First-principles data

[r2SCAN+rVV10] C19H16N4O (Cc, monoclinic): volume per atom = 10 Å3/atom
[r2SCAN] Fe6Co2MnNi (P4mm, tetragonal), P4mm order with 14% unlike pairs: volume per atom = 12 Å3/atom
[r2SCAN] YPt3Ga6 (P2_1/m, monoclinic): volume per atom = 17 Å3/atom
[r2SCAN] Cu4ZnAl (C2/m), -1.5% biaxial strain in the (100) plane (remark: doubtful: it relaxed to a cell whose proportions differ from the given one's by over 8%): volume per atom = 12 Å3/atom
[r2SCAN+rVV10] Pb3SnTe4 (Pmn21): volume per atom = 40 Å3/atom
[r2SCAN+rVV10] NiHfS3 (R-3, rhombohedral): volume per atom = 18 Å3/atom
[r2SCAN+D3(BJ)] nitrogen (N) (P6_3/mmc, hexagonal), +1% biaxial strain in the (0001) plane (remark: doubtful: two programs disagree under rev-vdW-DF2): volume per atom = 20 Å3/atom
[r2SCAN] YMg2Al (F-43m, cubic): volume per atom = 22 Å3/atom
[r2SCAN] β-thallium: volume per atom = 30 Å3/atom [measured: volume 29.25 Å³/atom (diffraction)]
[r2SCAN] TaMn4Ru (F-43m, cubic), -2% biaxial strain in the (111) plane: volume per atom = 12 Å3/atom
[r2SCAN] TlCu2InCl6 (R-3, rhombohedral), -1.5% uniaxial strain along [11-20]: volume per atom = 28 Å3/atom
[vdW-DF2] Mg3Cd3Se5Te (P3m1, trigonal), -2.4% uniaxial strain along [0001]: volume per atom = 31 Å3/atom